DFT results

When La₄C₂Cl₅ (Immm) is calculated with r2SCAN+rVV10, the ΔE_hull is 0.0 meV per atom, the energy of cohesion is 5.57 eV per atom, the N(E_F) is 0.19 per eV per atom, the unrenormalized Sommerfeld coefficient γ_0 is 4.8 mJ/(mol K²) and the crystallographic density D_x is 4.67 g/cm^3.
When TiNbZn (C2/m) is calculated with r2SCAN, the ΔE_hull is 74 meV per atom, the energy of cohesion is 4.30 eV per atom, the N(E_F) is 0.64 per eV per atom, the unrenormalized Sommerfeld coefficient γ_0 is 4.50 mJ/(mol K²) and the crystallographic density D_x is 6.96 g/cm^3.
We ran PBEsol+DMFT on Ir3Ni2 (R-3m) and found that its electronic specific-heat coefficient γ is 20.875 mJ/(mol K²).
We ran r2SCAN, harmonic, at constant volume on TaAu4 (I4/mmm) and found that its r2SCAN harmonic phonon heat capacity at 298 K is 122.0 J/(mol K).
When B33 HfNi (Cmcm) is calculated with r2SCAN, the ΔE_hull is 0.0 meV per atom, the energy of cohesion is 6.01 eV per atom, the N(E_F) is 0.56 per eV per atom, the unrenormalized Sommerfeld coefficient γ_0 is 2.64 mJ/(mol K²), the crystallographic density D_x is 12.32 g/cm^3 and the SOC-corrected formation energy is -0.509 eV per atom. In experiments on HfNi (Cmcm), the formation enthalpy is -96.7 kJ/mol (by direct synthesis calorimetry).
When Fe₇P₄ (P6̄m2) is calculated with r2SCAN, the ΔE_hull is 98 meV per atom, the energy of cohesion is 4.45 eV per atom, the N(E_F) is 0.38 per eV per atom, the unrenormalized Sommerfeld coefficient γ_0 is 10.0 mJ/(mol K²) and the crystallographic density D_x is 6.72 g/cm^3.
We ran r2SCAN, quasi-harmonic to first order, at constant pressure, with the electrons' part, if any on PrBO3 (Pnma) and found that its heat capacity at constant pressure at 300 K (r2SCAN) is 84.5 J/(mol K).
When YRhIrSi₂ (I4̄m2) is calculated with r2SCAN, the ΔE_hull is 0.0 meV per atom, the energy of cohesion is 6.39 eV per atom, the N(E_F) is 0.39 per eV per atom, the unrenormalized Sommerfeld coefficient γ_0 is 4.55 mJ/(mol K²), the crystallographic density D_x is 8.96 g/cm^3 and the SOC-corrected formation energy is -1.182 eV per atom.
We ran r2SCAN on Mg₄AuZn (I422) and found that its ΔE_hull is 47 meV per atom, its energy of cohesion is 2.24 eV per atom, its N(E_F) is 0.30 per eV per atom, its unrenormalized Sommerfeld coefficient γ_0 is 4.32 mJ/(mol K²), its crystallographic density D_x is 5.09 g/cm^3 and its SOC-corrected formation energy is -0.294 eV per atom.
When Zr5Co3 (P63/mcm) is calculated with r2SCAN, the ΔE_hull is 116 meV per atom, the energy of cohesion is 5.45 eV per atom, the N(E_F) is 0.79 per eV per atom, the unrenormalized Sommerfeld coefficient γ_0 is 14.88 mJ/(mol K²) and the crystallographic density D_x is 7.33 g/cm^3.
When Ba₆Ge₂Bi (Immm) is calculated with r2SCAN, the ΔE_hull is 73 meV per atom, the energy of cohesion is 3.17 eV per atom, the N(E_F) is 0.26 per eV per atom, the unrenormalized Sommerfeld coefficient γ_0 is 5.58 mJ/(mol K²), the crystallographic density D_x is 5.13 g/cm^3 and the SOC-corrected formation energy is -0.687 eV per atom.
When Ca₅Al₉ (R3̄m) (element: Al) is calculated with a learned potential, harmonic, at constant volume, on a structure that the potential relaxed and DFT didn't, the lattice specific heat C_v at 298 K (harmonic phonons, ML potential) is 322 J/(mol K).
When amorphous W76Zn24 is calculated with r2SCAN (remark: a learned potential made the glass; some cells are partly ordered), the N(E_F) is 0.55 per eV per atom and the Sommerfeld constant from the bare density of states is 1.6 ×10⁻⁴ k_B/K per atom.
We ran r2SCAN on SrRh₂Al₃ (Cmcm) and found that its ΔE_hull is 41 meV per atom, its energy of cohesion is 4.73 eV per atom, its N(E_F) is 0.36 per eV per atom, its unrenormalized Sommerfeld coefficient γ_0 is 5.04 mJ/(mol K²) and its crystallographic density D_x is 5.48 g/cm^3.
When Co₃PtNi₂ (C2/m) is calculated with PBEsol+DMFT, the electronic specific-heat coefficient γ is 129.42 mJ/(mol K²).
We ran r2SCAN+rVV10 on LaAg₃Se₃ (R3̄) and found that its constant-volume heat capacity at 50 K is 91.7 J/(mol K), its constant-volume heat capacity at 100 K is 141.4 J/(mol K), its constant-volume heat capacity at 200 K is 165.2 J/(mol K), its constant-volume heat capacity at 298 K is 170.1 J/(mol K), its constant-volume heat capacity at 600 K is 173.6 J/(mol K) and its constant-volume heat capacity at 1000 K is 174.3 J/(mol K).